Simulation summary

We ran PBE0@PBE on B₂AsSb (R3m) (-3% [0001] uniaxial strain) and found that its calculated electronic band gap is 1.9 eV.
Measurements on unstrained Al0.5Ga0.5As (alloy, F-43m) find a thermal conductivity of 11 W/(m K) (alloy). When GaAlAs2 (P3m1) (+3.6% uniaxial strain along [0001]) is calculated with DFT (PBEsol), the lowest optical phonon frequency at Γ (imaginary shown as negative) is 65.20 cm^-1, the κl,avg (300 K) is 29.72 W/(m·K), the κ_lat ⊥ c at 300 K is 32.31 W/(m·K), the lattice thermal conductivity parallel to c (300 K) is 24.54 W/(m·K) and the average κL at 300 K (isotopically pure) is 30.14 W/(m·K).
Measurements on KSbP2S6 (P21) find a volume of 24.63 Å³/atom (293 K, diffraction). When KSbP₂S₆ (P2₁2₁2₁) is calculated with r2SCAN+rVV10, the V/N is 24 Å3/atom.
When cubic BAs (F-43m) ((001) in-plane biaxial strain of +1%) is calculated with PBE+D4, the hole effective mass (harmonic mean over directions) is 0.229 m_e, the E_strained − E_unstrained is 2.580 meV/atom and the ⟨σ∥⟩ (tension positive) is 2.986 GPa.
We ran r2SCAN meta-GGA on Li₂AuH₂ (I4/mmm) and found that its net spin moment is 0.0 μ_B/atom.
Experimentally, ZnCl2 (phase not stated) has a formation enthalpy of -416 kJ/mol (298 K). When ZnCl₂ (P3₁21) is calculated with DFT (PBEsol), the E_f is -1.2 eV/atom.
When Hg2Pt3O8 (P63/mmc) is calculated with r2SCAN meta-GGA, the E_f is -0.5 eV/atom.
We ran r2SCAN meta-GGA on ThSbSe (P4/nmm) and found that its net spin moment is 0.0 μ_B/atom.
When D022-TiGa₃ (I4/mmm) ((001) biaxial strain, ε∥ = +1%, ε⊥ = 0) is calculated with DFT (PBEsol), the in-plane ρ0 × λ (⊥ c) is 13.98 10⁻¹⁶ Ω m², the ρ0λ along c is 15.38 10⁻¹⁶ Ω m², the E_strained − E_unstrained is 2.842 meV/atom and the ⟨σ∥⟩ (tension positive) is 2.820 GPa.
We ran r2SCAN meta-GGA on Li₄Ba₃SrF₁₂ (Im-3m) (remark: without LO-TO splitting) and found that its highest Γ-point phonon frequency is 460 cm^-1.
We ran HSE06+D3 on Zn₂H₃(BF₄) (C2) and found that its E_f is -1.5 eV/atom.
We ran DFT (PBE) on KCu₃S₂ (R-3m) and found that its E_f is -0.5 eV/atom.
When RbTiCl₄ (Cmcm) is calculated with r2SCAN+U+rVV10, the highest magnetic moment on any atom is 0.82 Bohr magnetons, the Js is 0.00 T and the magnetic energy difference ΔE = E_other − EFM (lowest-energy other order) is -15 meV per magnetic atom.
When MgAg₅Zn₄ (C222₁) is calculated with r2SCAN meta-GGA, the E_f is -0.1 eV/atom.
We ran r2SCANh on γ-MgH₂ (Pbcn) and found that its calculated electronic band gap is 4.9 eV.
When zinc-blende ZnO ((001) in-plane biaxial strain of -1.2%) is calculated with DFT (PBE), the lowest optical phonon frequency at Γ (imaginary shown as negative) is 364.4 cm^-1.